- La2Fe2P2N (No. 12): DFT (r2SCAN) crystallographic density D_x 6.31 g cm⁻³, energy above the convex hull of competing phases 67 meV/atom, cohesive energy (E_coh) 5.22 eV/atom, density of states at the Fermi level 0.46 per eV per atom
- Sr3CaB8O16 (No. 2): DFT (r2SCAN) computed lowest direct bandgap 6.30 eV
- KNO (No. 12): DFT (r2SCAN) formation energy per atom -0.84 eV/atom
- zinc-blende ZnSe (F-43m), at 4 GPa: DFT (PBEsol) bulk modulus K 83 GPa [measured: ZnSe (zincblende, F-43m) at ambient pressure: bulk modulus 62 GPa (ultrasonic)]
- Mg2H(BH4)3 (No. 5): DFT (r2SCAN) crystallographic density D_x 0.58 g cm⁻³, energy above the convex hull of competing phases 11 meV/atom, cohesive energy (E_coh) 3.15 eV/atom
- Mg3B2C4N4 (No. 12): r²SCAN+rVV10 mean atomic volume 11.6 Å³/atom
- BiTeCl (P63mc), sheet, 2 layers: SevenNet-l3i5+D3(BJ) (machine-learned potential) cleavage energy E_cl 0.28 J m⁻²
- zircon-type lutetium orthophosphate (No. 141): DFT (PBEsol) bulk modulus K 157 GPa [measured: bulk modulus 169.3 GPa (Hill average of elastic constants measured by Brillouin scattering)]
- Li2AuGa (No. 216): PET-OMAD-S (machine-learned potential) (remark: without LO-TO splitting) maximum zone-center phonon frequency (no LO-TO splitting) 399 cm⁻¹
- post-perovskite calcium tin oxide: DFT (r2SCAN) computed bandgap 3.33 eV [measured: CaSnO3 (orthorhombic perovskite, Pnma): band gap 4.4 eV]
- Er4Al2O9 (No. 14): DFT (r2SCAN) mean atomic volume 13.1 Å³/atom
- TlYTe2 (R-3m): r²SCAN+rVV10 computed direct band gap 1.438 eV
- AgCuGe2 (No. 164): WC D(E) averaged from about 0.2 eV below to about 0.2 eV above E_F 0.355 states/eV per atom, Fermi velocity averaged over the Fermi surface 9.235 10⁵ m/s
- TiIrSi2 (No. 26), neutral V_{Ir}, 32-atom cell, from the pure elements: DFT-LDA (remark: doubtful: it includes the strain energy of another functional's geometry) formation energy 1.87 eV
- Si4Ge3C (No. 215): DFT (PBEsol) formation energy per atom 0.22 eV/atom
- NaRhO2 (No. 186): DFT (r2SCAN) crystallographic density D_x 5.99 g cm⁻³, energy above the convex hull of competing phases 36 meV/atom, cohesive energy (E_coh) 4.36 eV/atom